Computed values

DFT (r2SCAN) gives Ca4In3 (R-3) a modulus of rigidity of 21.8 GPa, an E of 54.0 GPa, a Poisson's ratio σ of 0.24, a volumetric mass density of 4.05 g/cm³, a K of 34.7 GPa and a universal anisotropy index A^U of 0.98.

r²SCAN+U predicts that Fe3O8Pa (Cmmm) has a modulus of rigidity of 69 GPa and an E of 180 GPa.

DFT (r2SCAN) predicts that CuFe3 (Cmmm) has a modulus of rigidity of 68.0 GPa, an E of 180 GPa, a Poisson's ratio σ of 0.32, a volumetric mass density of 8.18 g/cm³, a K of 171 GPa and a universal anisotropy index A^U of 2.9.

DFT (r2SCAN) predicts that Cu3Pd4Ta (I4/mmm) has a modulus of rigidity of 66.1 GPa, an E of 177 GPa, a Poisson's ratio σ of 0.34, a volumetric mass density of 11.8 g/cm³, a K of 184 GPa and a universal anisotropy index A^U of 0.89.

DFT (r2SCAN) predicts that AlMg3Sr2 (R-3m) has a modulus of rigidity of 21.7 GPa, an E of 53.0 GPa, a Poisson's ratio σ of 0.22, a volumetric mass density of 2.62 g/cm³, a K of 31.6 GPa and a universal anisotropy index A^U of 0.21.

DFT (r2SCAN) predicts that AlBaO6Ru (P312) has a modulus of rigidity of 36.9 GPa, an E of 97.7 GPa, a Poisson's ratio σ of 0.32, a volumetric mass density of 4.77 g/cm³, a K of 82.6 GPa and a universal anisotropy index A^U of 2.1.

r²SCAN+rVV10 predicts that Se2Te (R-3m) has a modulus of rigidity of 14.9 GPa, an E of 38.3 GPa, a Poisson's ratio σ of 0.29, a volumetric mass density of 5.64 g/cm³, a K of 26.6 GPa and a universal anisotropy index A^U of 3.0.

DFT (r2SCAN) predicts that GaLa3Si3 (Imm2) has a modulus of rigidity of 49.1 GPa, an E of 121 GPa, a Poisson's ratio σ of 0.23, a volumetric mass density of 5.52 g/cm³, a K of 74.5 GPa and a universal anisotropy index A^U of 0.36.

DFT (r2SCAN) gives Mn5Ni8Sn3 (R-3m) a modulus of rigidity of 40 GPa and an E of 109 GPa.

DFT (r2SCAN) gives AlPd2Zn3 (C2/c) a modulus of rigidity of 37.8 GPa, an E of 104 GPa, a Poisson's ratio σ of 0.38, a volumetric mass density of 8.61 g/cm³, a K of 143 GPa and a universal anisotropy index A^U of 9.8.

r²SCAN+U gives CaNiO8Pt3 (R-3m) a modulus of rigidity of 47.0 GPa, an E of 119 GPa, a Poisson's ratio σ of 0.27, a volumetric mass density of 7.54 g/cm³, a K of 70.9 GPa and a universal anisotropy index A^U of 2.3.

r²SCAN+rVV10 predicts that Bi4Ca12N3Se (Im-3m) has a modulus of rigidity of 39.1 GPa, an E of 93.9 GPa, a Poisson's ratio σ of 0.20, a volumetric mass density of 4.75 g/cm³, a K of 52.1 GPa and a universal anisotropy index A^U of 0.03.

DFT (r2SCAN) gives Cu7Ga (Fm-3m) a modulus of rigidity of 54.6 GPa, an E of 147 GPa, a Poisson's ratio σ of 0.34, a volumetric mass density of 9.06 g/cm³, a K of 156 GPa and a universal anisotropy index A^U of 1.8.

r²SCAN+rVV10 gives Y4GeSbSe2 (P2/m) a modulus of rigidity of 47.8 GPa, an E of 118 GPa, a Poisson's ratio σ of 0.23, a volumetric mass density of 5.71 g/cm³, a K of 73.4 GPa and a universal anisotropy index A^U of 0.68.

DFT (r2SCAN) gives Ir2Sr (P63/mmc) a modulus of rigidity of 65 GPa and an E of 171 GPa.

DFT (r2SCAN) predicts that BaFe2P2 (I4/mmm) has a modulus of rigidity of 46.1 GPa, an E of 111 GPa, a Poisson's ratio σ of 0.21, a volumetric mass density of 5.35 g/cm³, a K of 62.8 GPa and a universal anisotropy index A^U of 0.24.

DFT (r2SCAN) predicts that BaO12P4Tl2 (I-4) has a modulus of rigidity of 11.7 GPa, an E of 30.5 GPa, a Poisson's ratio σ of 0.31, a volumetric mass density of 4.57 g/cm³, a K of 25.9 GPa and a universal anisotropy index A^U of 1.0.

r²SCAN+rVV10 gives In5Se8 (P-42m) a modulus of rigidity of 12 GPa and an E of 31 GPa.

DFT (r2SCAN) predicts that CaIn3Y5 (P63/mcm) has a modulus of rigidity of 33 GPa and an E of 83 GPa.

DFT (r2SCAN) gives Al2N4SiZn (Pmc21) a modulus of rigidity of 130 GPa and an E of 325 GPa.

DFT (r2SCAN) predicts that FeLiP (P4/nmm) (spin-restricted) has a modulus of rigidity of 55.9 GPa and an E of 137 GPa.

DFT (r2SCAN) gives Nb2Pd3Ru3 (Pmmm) a modulus of rigidity of 129 GPa, an E of 331 GPa, a Poisson's ratio σ of 0.28, a volumetric mass density of 11.3 g/cm³, a K of 253 GPa and a universal anisotropy index A^U of 0.55.

DFT (r2SCAN) gives Ni6P5Sc2 (I4/mmm) a modulus of rigidity of 77.5 GPa, an E of 203 GPa, a Poisson's ratio σ of 0.31, a volumetric mass density of 6.03 g/cm³, a K of 175 GPa and a universal anisotropy index A^U of 0.33.

r²SCAN+U predicts that GeLi2MnO4 (Pmn21) has a modulus of rigidity of 41 GPa and an E of 106 GPa.

DFT (r2SCAN) predicts that MnN (Pmmn) has a modulus of rigidity of 31.5 GPa, an E of 85.2 GPa, a Poisson's ratio σ of 0.35, a volumetric mass density of 4.91 g/cm³, a K of 88.2 GPa and a universal anisotropy index A^U of 1.8. In the lab, MnN (I4/mmm) shows a bulk modulus of 173 GPa (powder, X-ray diffraction in a diamond anvil cell).

DFT (r2SCAN) gives Ru6ZnZr5 (Immm) a modulus of rigidity of 86.4 GPa, an E of 226 GPa, a Poisson's ratio σ of 0.31, a volumetric mass density of 9.38 g/cm³, a K of 193 GPa and a universal anisotropy index A^U of 0.14.

DFT (r2SCAN) predicts that Bi2La5O12 (C2/m) has a modulus of rigidity of 46.7 GPa, an E of 124 GPa, a Poisson's ratio σ of 0.33, a volumetric mass density of 6.84 g/cm³, a K of 121 GPa and a universal anisotropy index A^U of 0.23.

r²SCAN+U predicts that LiMn2O9P2 (Pnma) has a modulus of rigidity of 47 GPa and an E of 120 GPa.

DFT (r2SCAN) gives Co2Fe8Si (C2/m) a modulus of rigidity of 82.3 GPa, an E of 214 GPa, a Poisson's ratio σ of 0.30, a volumetric mass density of 7.80 g/cm³, a K of 181 GPa and a universal anisotropy index A^U of 2.1.

DFT (r2SCAN) predicts that ordered Sn0.1Ge0.9 (I-4) has a modulus of rigidity of 50 GPa and an E of 121 GPa.

DFT (r2SCAN) gives Ge2Se3 (R-3m) a modulus of rigidity of 11 GPa and an E of 28 GPa. Measurements on Ge2Se3 (amorphous) find a shear modulus of 8.86 GPa (glass, listed for glass transition range).

DFT (r2SCAN) gives CuGaY4Zn2 (R-3m) a modulus of rigidity of 36.8 GPa, an E of 93.7 GPa, a Poisson's ratio σ of 0.27, a volumetric mass density of 5.78 g/cm³, a K of 68.5 GPa and a universal anisotropy index A^U of 0.38.